r2SCAN meta-GGA run on triclinic AgK₂ClF₆ in P1̄ finished: average electron effective mass = 4.60 m_e
r2SCAN+rVV10 run on triclinic CuAg₂SeO₄ in P1̄ finished: volume per atom = 13 Å³ per atom
r2SCAN meta-GGA run on Ni2PtSi in I4/mcm finished: R at λ = 450 nm = 54 %, R at λ = 550 nm = 60 %, R at λ = 633 nm = 62 %, R at λ = 650 nm = 61 %
MACE-MPA-0 (machine-learned potential) run on D03 Fe₃Ge, +2% equibiaxial strain in (110) finished: volume per atom = 12 Å³ per atom; vs lab value: unstrained Fe3Ge (P63/mmc): volume = 12.21 Å³/atom (diffraction)
r2SCAN + spin-orbit coupling run on SrPbGeO5 in C2/c finished: valence-band spin-splitting energy = 0.00 meV, spin-splitting coefficient α_VB = 0.00 eV Å, spin-orbit-induced spin splitting in the conduction band = 0.00 meV, conduction-band spin-splitting constant α = 0.00 eV Å
r2SCAN meta-GGA run on tetragonal ZnIr₄Ti₅ in P4/mmm finished: NN Ti–Ir separation = 2.68 angstrom, NN Ti–Zn separation = 2.71 angstrom
r2SCAN meta-GGA run on monoclinic indium disilicate in C2/m finished: modulus of rigidity = 69.0 GPa, modulus of elasticity in tension = 182 GPa, lateral contraction ratio ν = 0.32, mass density = 5.01 g/cc, K = 168 GPa, universal anisotropy factor A_U = 0.47; vs lab value: density = 5112 kg/m³
r2SCAN meta-GGA run on monoclinic Al₃Nb₄Y₂C₃ in C2/c finished: Y 4d orbital occupancy per atom = 2.0, occupied Y 4d band centre relative to E_F = -2.58 eV, Nb 4d orbital occupancy per atom = 4.1, occupied Nb 4d band centre relative to E_F = -2.94 eV, Al 3p orbital occupancy per atom = 2.3, occupied Al 3p band centre relative to E_F = -2.81 eV
r2SCAN meta-GGA run on monoclinic Pt₃Pd₄V₂ in C2/m finished: NN V–Pt separation = 2.66 angstrom, Pd–Pd nearest-neighbor distance = 2.69 angstrom, NN Pd–Pt separation = 2.71 angstrom
r2SCAN meta-GGA run on orthorhombic Ga₂Cu₃Y in Cmmm finished: avg. Bader vol. (Y) = 15.5 Å^3, avg. Bader vol. (Cu) = 14.5 Å^3, avg. Bader vol. (Ga) = 16.9 Å^3
r2SCAN+U shifted to the HSE06 gap run on tetragonal UAgF₆ in P4₂/mcm finished: n_∞ = 1.67, ε_∞ = 2.80, refractive index at a wavelength of 589 nm = 1.71, optical anisotropy Δn in the long-wavelength limit = 0.036, optical anisotropy Δn (589 nm) = 0.042, Abbe's number = 20
r2SCAN meta-GGA run on monoclinic CoNbHfSi₂ in C2/m, Ge substitutional on Si (next to 3 Co, 4 Hf, 1 Nb and 1 Si), substituted fraction x = 1/12 finished: D(E) averaged from about 0.4 eV below to about 0.4 eV above E_F = 0.546 states/eV per atom
r2SCAN meta-GGA run on orthorhombic SnIn₂Pd₃Y₃ in Amm2 finished: real part of the relative permittivity at 633 nm = 3.3, imaginary part of the relative permittivity at 633 nm = 18
r2SCAN with HSE06 band edges run on hexagonal yttrium indium oxide in P6₃cm, native In interstitial, growth conditions giving the lowest defect formation energy (remark: further charges may be stable) finished: defect formation energy at the valence band maximum (q = +3) = -3.71 eV, defect formation energy at the valence band maximum (q = +1) = 2.11 eV
r2SCAN meta-GGA run on SrCoC in P21/c finished: compression modulus = 89 GPa
r2SCAN meta-GGA run on orthorhombic AuCu₃Ba₂ in Fmmm (remark: metallic, and in good metals electrons carry most of the heat) finished: B/G = 2.23, longitudinal acoustic velocity = 3.23 km s⁻¹, v_t = 1.71 km s⁻¹, average acoustic velocity = 1.91 km s⁻¹, characteristic Debye temperature Θ = 193 K, κ_L,min = 0.43 W m⁻¹ K⁻¹
r2SCAN meta-GGA run on monoclinic LaCaSrSbO₆ in Pc (remark: signs depend on the cell's orientation) finished: electro-optical coefficient r23 = -2.42 pm/V, electro-optical coefficient r42 = -2.13 pm/V, electro-optical coefficient r13 = 2.06 pm/V, electro-optical coefficient r51 = 1.93 pm/V, electro-optical coefficient r11 = 1.70 pm/V, electro-optical coefficient r31 = -1.25 pm/V
r2SCAN meta-GGA run on hexagonal Au₂NiZr₆ in P6̄2m finished: DOS(E_F) (with SOC) = 1.28 per eV per atom
r2SCAN meta-GGA run on tetragonal Zn₅Ir₄ in I4/mmm finished: computed band gap with SOC = 0.00 eV
r2SCAN+U run on monoclinic MoAlO₃ in P2₁/m finished: compression modulus = 126 GPa
r2SCAN meta-GGA run on monoclinic gallium oxide, H in an interstitial position neighboring a Ti substitutional on Ga (remark: at or just beyond a band edge in HSE06) finished: trap level E_t − E_v (-1/+1) = 3.45 eV
DD-r2SCANH run on monoclinic strontium carbonate in C2/m finished: computed energy gap = 8.3 eV
DFT (PBEsol) run on Sc3As2Se in P-3m1 finished: elastic constant C33 = 146.2 GPa, elastic constant C44 = 74.70 GPa, Poisson's ratio ν_H in the Hill approximation = 0.232, aggregate compressional wave velocity V_P = 5.766 km s⁻¹, speed of sound (shear waves, polycrystal) = 3.405 km s⁻¹, θ_D from the mean sound velocity = 414.6 K
r2SCAN shifted to the HSE06 gap run on cubic PaHgF₆ in Fm3̄m finished: n_∞ = 1.49, ε_∞ = 2.23, refractive index at a wavelength of 589 nm = 1.52, direct-transition absorption onset at α = 1 × 10⁴ cm⁻¹ = 4.19 eV, computed absorption threshold measured from the band-gap energy = 2.59 eV, direct-transition absorption onset at α = 10 × 10⁴ cm⁻¹ = 4.23 eV